{"compound": "ordered Ta0.5Nb0.5P", "space_group": "Cm", "method": "HSE06", "computed band gap [eV]": 0.00}
{"compound": "fluorite CdF2", "experimental value": "thermal conductivity = 4.4 W/(m K) (300 K, steady-state longitudinal heat flow)", "method": "PBEsol", "lowest optical phonon frequency at Γ (imaginary shown as negative) [1/cm]": 218.0, "orientation-averaged phonon thermal conductivity at room temperature [W/m·K]": 3.784, "average lattice thermal conductivity of the isotopically pure crystal at room temperature [W/m·K]": 3.792}
{"compound": "SrCrO2", "space_group": "P4/mmm", "method": "r2SCAN", "density ρ [g/cm³]": 5.27, "E_coh [eV/atom]": 5.27}
{"compound": "OsO2", "space_group": "P42/mnm", "system": "+3% biaxial strain in the (001) plane", "method": "PBEsol", "mean density of states in a window of roughly ±0.2 eV centred on EF [states/eV per atom]": 0.684, "Drude ħω_p (rms average over x, y and z) [eV]": 3.457, "free-carrier plasma energy in the ab plane [eV]": 3.430, "c-axis Drude plasma frequency [eV]": 3.512, "orientation-averaged ρλ product [10⁻¹⁶ Ω m²]": 12.23, "product of resistivity and electron mean free path in the ab plane [10⁻¹⁶ Ω m²]": 12.92}
{"compound": "γ''-NbNi3", "space_group": "I4/mmm", "experimental value": "a = 3.624, c = 7.406 Å (γ'' (body-centred tetragonal))", "method": "PBEsol", "density ρ [g/cm³]": 9.391, "avg. NN distance rNN [Å]": 2.539, "cell parameter a [Å]": 3.590, "lattice parameter c [Å]": 7.381, "mean distance between the nickel site and the 12 closest atoms [Å]": 2.562}
{"compound": "La2MnCo3Si4 (lanthanum manganese cobalt silicide)", "space_group": "C222", "method": "r2SCAN", "average volume per atom [Å³ per atom]": 16.6}
{"compound": "Pt5Si2 (platinum silicide)", "space_group": "I4/mcm", "system": "(1 1 4) surface plane", "method": "r2SCAN", "surface formation energy [J m-2]": 1.66}
{"compound": "Li3H(NH2)2", "space_group": "C2", "method": "HSE06", "net magnetic moment μ [μB per atom]": 0.00}
{"compound": "vacancy-ordered double perovskite Cs2SnCl6", "space_group": "Fm-3m", "system": "-1% biaxial strain in the (001) plane", "method": "PBE", "static relative permittivity": 6.4}
{"compound": "HfZrN2", "space_group": "P-6m2", "method": "r2SCAN", "bulk elastic modulus [GPa]": 267}
{"compound": "Pt2Zn3Al", "space_group": "Cmmm", "method": "r2SCAN", "bulk elastic modulus [GPa]": 128}
{"compound": "intermetallic MnWCoNi", "space_group": "Fmmm", "system": "under biaxial strain of +0.75% in the (001) plane", "method": "vdW-DF-cx", "electronic density of states at the Fermi level N(EF) [states/eV per atom]": 1.315}